Computed values

Calculations on Hf₄Co₂NiPt (space group Pm) (5 GPa) with r2SCAN yield a volume of 16.0 Å³ per atom. In the lab, CaNb2O6 (Pbcn) shows a static permittivity of 18.1 (powder, microwave dielectric measurement). Calculations on columbite calcium metaniobate with r2SCAN yield a static permittivity of 19.1. With r2SCAN+U, we obtain for orthorhombic thulium orthochromite (temp. 600 K) a frequency below which heat is carried (50%) of 64 cm-1 and a frequency below which heat is carried (90%) of 282 cm-1. Calculations on Hf₂FeCoRh₂Al₂ (space group P4̄m2) with r2SCAN yield a quadrupole coupling size (Al) of 0.723 MHz and a highest NQR line (Al) of 0.194 MHz. With HSE06, we obtain for K2FeGeO4 (space group I-4) a sizes of the largest moments within atomic spheres (Fe) of 3.37 μB. Calculations on a neutral Mn-on-Ac antisite defect (MnAc) in Ac₂ZnMnO₆ (space group C2/m) (supercell of 30 atoms) with r2SCAN yield a net spin moment of the cell of 13 μB and a largest spin moment on one atom of 3.476 μB. With r2SCAN+rVV10 with HSE06 band edges, we obtain for the RuAl (110)/GdGaO₃ (100) contact (remark: this method failed a lab check: a barrier's change between two metals on one substrate; 4f levels left out) an electron barrier of 1.86 eV and a hole barrier of 3.96 eV. With r2SCAN, we obtain for Zr2FeCu (space group P4/mmm) an absorption of a small sphere in water (400 to 700 nm) of 16 μm²/μm³ and an absorption of a small sphere in water (700 to 1350 nm) of 6.4 μm²/μm³. With r2SCAN, we obtain for BaNi₂Al₂ (space group P4/nmm) an absorption of a small sphere in water (400 to 700 nm) of 26 μm²/μm³ and an absorption of a small sphere in water (700 to 1350 nm) of 6.1 μm²/μm³. Calculations on Ca2Rh3Sb (space group R-3m) (temperature: 1600) with PET-MAD, by classical dynamics at 300 K yield a linear thermal expansion at 300 K in dynamics under a universal potential of 13.2 10⁻⁶/K. With r2SCAN+rVV10, we obtain for Sr₂SnBiAs (space group P2₁/m) a field gradient Vzz (As) of 17.7 ×10²¹ V/m², a field gradient's asymmetry (As) of 0.02, a quadrupole coupling size (As) of 133 MHz and a highest NQR line (As) of 66.7 MHz. With r2SCAN, we obtain for Pd₅GaP (space group P4/mmm) a percent change of axes for 1 percent of volume (a) of 0.32 and a percent change of axes for 1 percent of volume (c) of 0.35. With r2SCAN, we obtain for Co2Ni (space group I4/mmm) a net moment of 1.48 μB per atom. With r2SCAN shifted to the HSE06 gap, we obtain for CaZn₂IrO₆ (space group C2/c) a calculated onset above band gap of 0.27 eV, an onset of direct absorption at 10 per μm of 2.12 eV, a direct absorption at 589 nm of 8.2 per μm and an efficiency of an ideal solar cell 0.5 μm thick by direct absorption of 20.1 %. Calculations on BaTh₅N₆ (space group C2/m) with r2SCAN yield a surface energy of the lowest termination of the easiest face of 0.87 J/m². Calculations on marcasite-type iron diselenide (space group Pnnm) with r2SCAN+D3 yield an elastic constant C33 of 255 GPa, an elastic constant C44 of 80.9 GPa and an elastic constant C66 of 123 GPa. Calculations on HfAu₄Al₂ (space group R3̄m) with r2SCAN yield a nearest neighbours (Au–Al) of 2.60 Å and a nearest neighbours (Hf–Au) of 2.87 Å. Calculations on double perovskite Ba₂MnMoO₆ (temp. 300 K) with r2SCAN+U yield a cubic forces at classical thermal displacements percent of harmonic of 17, a four phonon percent of heat carrying phonons scattering of 14 and a tunnelling percent of conductivity of 10. With r2SCAN, we obtain for Au3Cu5 (space group Cmmm) (at 6 GPa) a lowest optical phonon at the zone centre (negative if imaginary) of 64.60 cm⁻¹. With r2SCAN, we obtain for Sc₃Pd₁₂Ga (space group P4/mmm) a states at the Fermi level of 0.66 per eV per atom. Calculations on electrons in TlNdSe2 (space group R-3m) with r2SCAN + spin-orbit coupling yield a Seebeck coefficient at 900 K (doping 1e+18 per cm³) of -744 μV/K, a Seebeck coefficient at 900 K (doping 1e+19 per cm³) of -547 μV/K, a Seebeck coefficient at 900 K (doping 1e+20 per cm³) of -349 μV/K and a Seebeck coefficient at 900 K (doping 1e+21 per cm³) of -158 μV/K. With HSE06, we obtain for Cs3SbTe4 (space group I-43m) a calculated least direct gap of 1.54 eV, a calculated band gap with spin-orbit coupling of 1.35 eV and a calculated least direct gap with spin-orbit coupling of 1.47 eV. Calculations on CoPd2 (space group Immm) with r2SCAN yield a bulk modulus of 174 GPa. Calculations on BiHP4O12 (space group P-1) with r2SCAN yield an elastic constant (C44) of 26.0 GPa, an elastic constant (C55) of 35.1 GPa, an elastic constant (C66) of 22.6 GPa, an elastic constant (C14) of -5.1 GPa, an elastic constant (C15) of -6.0 GPa and an elastic constant (C16) of -15.7 GPa.